Hf2ZnAl3 [P6_3/mmc, No. 194]
functional: r²SCAN
volume: 16.8 Å³ per atom

SrMn3O4 [P-43m, No. 215]
functional: HSE
volume: 14.8 Å³ per atom

Li8GdO6 [R-3, No. 148]
functional: r²SCAN
volume: 9.6 Å³ per atom

baddeleyite-type niobium(V) oxynitride
functional: HSE
volume: 10.6 Å³ per atom
observed: volume = 10.65 Å³/atom (diffraction)